First-principles data

Hg3SiSe2F6 (P-3m1) by r²SCAN+D4 → ΔEf -1.99 eV/atom
Mg2SbO3(OH)3 (Cm) by r²SCAN+rVV10 → mean atomic volume 9.5 Å³ per atom
CaCN2 (R-3m) by DFT-r2SCAN → softest optical mode frequency at q = 0 (negative if unstable) 252.4 cm-1
Mg2RhPd (Fm-3m) by DFT-r2SCAN → mean atomic volume 15.1 Å³ per atom
monoclinic Cu₂SeS₃ (P2₁/m, monoclinic) by r²SCAN+rVV10 → mean atomic volume 18.1 Å³ per atom
trigonal K₂BaGe₂Te₂O₁₂ (P3̄, trigonal) by a learned potential, harmonic, on a structure that the potential relaxed and DFT didn't → lowest zone-center optical phonon frequency (MLIP, imaginary shown as negative) 55 cm-1, ML-potential frequency of the top Gamma-point phonon excluding the LO shift 751 cm-1, phonon ω_min over cell-doubling q (ML potential, < 0 if imaginary) 27 cm-1, largest imaginary phonon frequency from a machine-learning potential (given as negative, 0 if none) 0 cm-1, phonon ω_max (MLIP) 757 cm-1, mean phonon frequency ⟨ω⟩ (MLIP) 387 cm-1
TiCoAgAl (P4mm) by DFT (LDA) → magnetic moment 0.00 Bohr magnetons per atom
tetragonal LaCo₂As₂ (P4/nmm, tetragonal) by DFT-PBE → ΔEf -0.75 eV/atom
cubic CsGeBr3 (Pm-3m) by MACE-MPA-0 (machine-learned potential) → mean atomic volume 35.7 Å³ per atom
orthorhombic AlTi₂O₅ (Cmcm, orthorhombic) by DFT-r2SCAN → transparency bandwidth above the lowest plasmon energy 0.00 eV, hyperbolic window width ΔE 0.00 eV, chroma √(a*² + b*²) 8, lightness index L* 37, CIELAB a* -2, CIE 1976 colour parameter b* -8
h-boron nitride by QSGW with the vertex → fundamental gap from vertex-corrected quasiparticle self-consistent GW 6.84 eV, vertex-corrected QSGW direct band gap 7.32 eV [measured: band gap = 5.95 eV (hexagonal, single crystal, direct); BN (hexagonal layered, P63/mmc): smallest direct gap = 6.36 eV (film, 300 K, photocurrent excitation spectroscopy)]
NbVOF5 (I4mm) by r²SCAN+U → mass density 3.33 g/cm³, signed distance to the hull of all other phases (positive above) -34 meV/atom